DFT results

formula & symmetry & experiment & functional & S_vib at 50 K [J/(mol K)] & S_vib at 100 K [J/(mol K)] & S_vib at 200 K [J/(mol K)] & S_vib at 298 K [J/(mol K)] & S_vib at 600 K [J/(mol K)] & S_vib at 1000 K [J/(mol K)] \\
\hline
BaZn(CO3)F2 & P63/m, #176 & - & r²SCAN & 16.8 & 56.0 & 128.8 & 183.2 & 296.8 & 390.4 \\
BaTiIrO6 & P312, #149 & - & r²SCAN & 24.3 & 63.9 & 138.6 & 201.6 & 336.6 & 445.5 \\
Ba2AsP & Cm & - & r2SCAN+rVV10 & 27.6 & 70.4 & 129.6 & 167.2 & 235.6 & 286.0 \\
Ag3P11 & Cm, #8 & - & r²SCAN & 46 & 126 & 269 & 381 & 605 & 778 \\
Sr3BiN & P63/mmc, #194 & - & r2SCAN+rVV10 & 35.0 & 83.5 & 151.5 & 196.5 & 280.5 & 343.5 \\
Cu2HgSnSe3S & Cm & - & r²SCAN & 59.2 & 136.0 & 249.6 & 323.2 & 459.2 & 560.8 \\
CaYAgSe3 & P21/m, #11 & - & r²SCAN & 33.0 & 93.6 & 181.8 & 238.8 & 341.4 & 417.6 \\
Al2(SeO4)3 & R-3 & - & r²SCAN & 17 & 68 & 184 & 286 & 522 & 721 \\
half-Heusler ZrRhSb & - & - & r²SCAN & 7.2 & 30.0 & 70.2 & 97.8 & 148.5 & 186.3 \\
gamma-Ge3N4 & Fd-3m, #227 & Ge3N4 (phase not stated): standard entropy = 155 J/(mol K) & r²SCAN & 2.1 & 14.7 & 53.2 & 93.1 & 189.7 & 272.3 \\
LiH2AsO4 & Pna21 & - & r²SCAN & 12.0 & 35.2 & 80.8 & 120.8 & 216.0 & 301.6 \\
CuInZrSe3 & Cmcm, #63 & - & r²SCAN & 49.2 & 112.8 & 201.6 & 258.0 & 361.2 & 436.8 \\
InCrF4 & C2/m, #12 & - & r2SCAN+U+rVV10 & 23.4 & 58.2 & 117.6 & 164.4 & 259.2 & 333.0 \\
sternbergite (AgFe2S3) & - & - & r²SCAN & 29.4 & 71.4 & 142.2 & 193.8 & 292.8 & 367.8 \\
ordered Mg0.25Zn0.75S & I-42m, #121 & - & r²SCAN & 5.4 & 17.2 & 39.6 & 56.4 & 89.4 & 114.4 \\
grattarolaite (Fe3O3(PO4)) & - & standard entropy = 219.8 J/(mol K) (298.15 K, PPMS calorimetry) & r2SCAN+U & 11 & 45 & 122 & 190 & 345 & 475 \\
ZnMo2O7 & P21, #4 & - & r²SCAN & 30 & 77 & 164 & 231 & 376 & 495 \\
Cs2V5O13 & I4mm & - & r2SCAN+U & 82 & 188 & 364 & 500 & 790 & 1028 \\
Mn2Ga2S5 & P-3m1, #164 & - & r2SCAN+rVV10 & 27.0 & 84.6 & 190.8 & 268.2 & 416.7 & 529.2 \\
La5Nb2O12 & C2/m, #12 & - & r²SCAN & 30 & 112 & 287 & 429 & 728 & 961 \\
half-Heusler TiCoSb & F-43m & - & r²SCAN & 4.5 & 21.0 & 56.1 & 81.9 & 131.7 & 169.5 \\
Ba3Mn2V4O14F2 & C2/m & - & r2SCAN+U & 52 & 172 & 400 & 578 & 950 & 1252 \\
Yb2AlSi2 & P4/mbm, #127 & - & r²SCAN & 16.0 & 52.0 & 114.5 & 158.5 & 242.0 & 304.5 \\
YCo2B2 & I4/mmm, #139 & - & r²SCAN & 4.0 & 20.5 & 60.0 & 95.0 & 170.0 & 231.0 \\